crystal, symmetry, system, method, remark, result, experiment
YNi5/4H-SiC (0001), -, -, r2SCAN, -, γ_int 1.01 J m⁻², -
δ-GeS2, I41/acd, -, r2SCAN+rVV10, -, "r2SCAN phonon thermal conductivity in the a direction at 300 K from Boltzmann transport theory 1.66 W/m·K; component of the lattice thermal conductivity tensor along b at 300 K (DFT-r2SCAN, BTE) 1.66 W/m·K; phonon thermal conductivity along the c axis at 300 K from r2SCAN Boltzmann transport calculations 2.28 W/m·K; phonon mean free path at which the normalized cumulative κ_L reaches 0.5 (BTE with r2SCAN, T = 300 K) 32.2 nm; isotropic average of the lattice thermal conductivity tensor at 300 K without isotopic disorder (phonon Boltzmann equation, r2SCAN meta-GGA) 1.90 W/m·K; τ_4ph⁻¹/τ_tot⁻¹ for heat-carrying modes (r2SCAN-BTE, T = 300 K) 11.0 %", -
RbErO2, R-3m, electrons in the conduction band, r2SCAN+SOC, -, thermoelectric power at 600 K and a carrier density of 1e+18 cm⁻³ -617 uV/K; thermoelectric power at 600 K and a carrier density of 1e+19 cm⁻³ -419 uV/K; thermoelectric power at 600 K and a carrier density of 1e+20 cm⁻³ -227 uV/K; thermoelectric power at 600 K and a carrier density of 1e+21 cm⁻³ -77 uV/K, -
K2RuZnC6N6, Fm-3m, -, MACE-MPA-0 (machine-learned potential), -, E_f -0.2 eV/atom, -
V2Te3, R-3c, -, r2SCAN+SOC, -, orbital contribution to the V magnetic moment with spins oriented along the c axis -0.035 μ_B; orbital contribution to the V magnetic moment with spins oriented along the a axis -0.035 μ_B, -
PbB2S4, Cccm, -, r2SCAN, -, average QTAIM atomic volume of Pb 25.1 Å³; average QTAIM atomic volume of B 3.8 Å³; average QTAIM atomic volume of S 25.8 Å³, -
Y2MgIr4Ge3, P-4m2, -, r2SCAN, -, L* 75; CIE a* -2; color parameter b* -1; colour coordinate C* (CIELAB) 2, -
4H-SnS2, -, "Lu_Sn, substituted fraction x = 1/8", PET-OMAD-S (machine-learned potential), doubtful: it includes the strain energy of another functional's geometry, substitution energy -1.9 eV, -
Mn2Co2Ni2InAl, P-4m2, -, r2SCAN, -, density of states at the Fermi level 0.27 per eV per atom, -
Hf5Se4(110), I4/m, t_film = 14.6 Å, r2SCAN, -, average nearest-neighbor distance 2.740 Å; film thickness measured between the outermost atomic centers 12.12 Å; minimum nearest-neighbour distance 2.694 Å, -
Lu2Sn2O7, Fd-3m, "N_O, 48f (0.41, 0.12, 0.12)", r2SCAN with HSE06 band edges, -, no. of unpaired electrons for defect charge +2 1; no. of unpaired electrons for defect charge +1 2; no. of unpaired electrons for defect charge 0 1; no. of unpaired electrons for defect charge -1 0.00, -
Mo2Ru3Ni(11-20), P-6m2, t_film = 4.1 Å, LDA, -, E_vac − E_F 4.1 eV, -
BaNiCu, P21/m, -, r2SCAN+rVV10, -, "volume dependence of the magnetic moment, ∂ln m/∂ln V -0.18; B 20.8 GPa", -
In3VO4, Imm2, -, PBEsol, -, E_f -1.5 eV/atom, -
"ZnxCd1−xSe (x = 0.375)/Hg0.125Cd0.25Mg0.625S0.375Se0.625, (001) orientation, at the in-plane lattice constant of InP", -, -, HSE06+SOC, -, conduction band offset E_c(Hg0.125Cd0.25Mg0.625S0.375Se0.625) − E_c(Zn0.375Cd0.625Se) 0.287 eV; valence band offset E_v(Zn0.375Cd0.625Se) − E_v(Hg0.125Cd0.25Mg0.625S0.375Se0.625) 0.519 eV; calculated E_g(Zn0.375Cd0.625Se) 1.62 eV; calculated E_g(Hg0.125Cd0.25Mg0.625S0.375Se0.625) 2.42 eV, -
GeSeS, P21/c, -, r2SCAN+D4, -, energy per unit area required to peel a layer from the bulk 13.6 meV/Å^2; exfoliation energy without dispersion correction 4.37 meV/Å^2, -
Mg2KGaS4, I-42m, -, r2SCAN, -, E_f -1.4 eV/atom, -
Nb2O4F, P21/c, -, r2SCANh, -, cell volume per atom 14 Å³/atom, -
BaSc2Si3O10, P21/m, for T = 300 K, r2SCAN, -, lattice thermal conductivity 4.2 W/m·K; lattice thermal conductivity without isotope scattering 4.2 W/m·K; κ_ph with boundary scattering for 100 nm grains 3.0 W/m·K; phonon thermal diffusivity D_ph 1.9 mm²/s; volumetric heat capacity at constant volume 2.25 MJ/(m³ K); heat-capacity-weighted anharmonic linewidth (% of frequency) 1.6, -
CoAl2, Fd-3m, -, r2SCAN, -, average energy of a set of vacancies 1.22 eV, -
Ag2HgGeSe2S2, Fmm2, -, r2SCAN+SOC, "The undoped crystal's own electrons and holes change the coefficient by 10 μV/K or more up to 10¹⁸ per cm³ at 300 K, up to 10¹⁹ at 600 K and up to 10²⁰ at 900 K, and the second set's often at heavier doping and lower temperature too. Those values, of which some even have their sign reversed, hang on the gap, and on giving electrons and holes the same relaxation time. r2SCAN usually makes a gap too narrow. HSE06 gives these bands a gap of 0.82 eV", intrinsic σ/τ along the a axis at 300 K 0.027 ×10¹⁸ per Ω m s; intrinsic σ/τ along the a axis at 600 K 0.61 ×10¹⁸ per Ω m s; intrinsic σ/τ along the a axis at 900 K 1.9 ×10¹⁸ per Ω m s; undoped conductivity σ along lattice vector b divided by scattering time τ at 300 K 0.024 ×10¹⁸ per Ω m s; undoped conductivity σ along lattice vector b divided by scattering time τ at 600 K 0.58 ×10¹⁸ per Ω m s; undoped conductivity σ along lattice vector b divided by scattering time τ at 900 K 1.9 ×10¹⁸ per Ω m s, -
BaSrMnS3, Pnma, -, r2SCAN+rVV10, without LO-TO splitting, ω_max(Γ) 343 cm-1, -
C26H18Se2, P-1, at 1 GPa, LDA, -, cell volume per atom 9 Å³/atom, "C26H18Se2 (P-1) at ambient pressure: volume = 11.06 Å³/atom (292 K, diffraction)"
CaRh2GeP(100), I4mm, t_film = 6.0 Å, r2SCAN, -, E_vac − E_F 4.0 eV, -
AuZn3, I4/mmm, -, PBEsol, -, cell volume per atom 15 Å³/atom, AuZn3 (Pm-3n): volume = 15.43 Å³/atom (diffraction)
IrPt3Rh4, R-3m, at 4.5 GPa, PBEsol, -, lowest zone-center optical phonon frequency (negative if imaginary) 108.9 cm-1, -
La8CoRhAu2, P2/m, -, r2SCAN, -, average QTAIM atomic volume of La 29.3 Å³; average QTAIM atomic volume of Co 28.3 Å³; average QTAIM atomic volume of Rh 34.7 Å³; average QTAIM atomic volume of Au 40.7 Å³, -
Mg2AgIn3, Pmm2, -, r2SCAN, -, interband ε_2 at 3 eV 6.6; interband ε_2 at 5 eV 1.5, -
CePO4, P21/c, -, HSE06+D3, -, calculated bandgap energy 4.6 eV, -
CsLiZnS2, I-4m2, -, r2SCAN, -, EFG V_zz (S) 7.57 ×10²¹ V/m²; asymmetry parameter of the electric field gradient at S 0.82; modulus of the sulfur nuclear quadrupole coupling e²Qq/h 12.7 MHz; highest S NQR frequency 7.03 MHz, -
MgNi2Ge2, I4/mmm, -, r2SCAN, -, plasma frequency ω_p 5.47 eV; root mean square (RMS) electron velocity on the Fermi surface 5.79 ×10⁵ m/s; electrical resistivity times electron MFP 9.98 ×10⁻¹⁶ Ω m²; lowest Drude plasma frequency 5.17 eV; largest principal plasma frequency 6.01 eV; resistivity scaling figure of merit ρλ for the best axis 9.64 ×10⁻¹⁶ Ω m², -
In4BiAs2Sb, C2, -, PBE0, doubtful: it includes the strain energy of another functional's geometry, ΔE relative to the P-4m2 configuration 1.224 meV/atom, -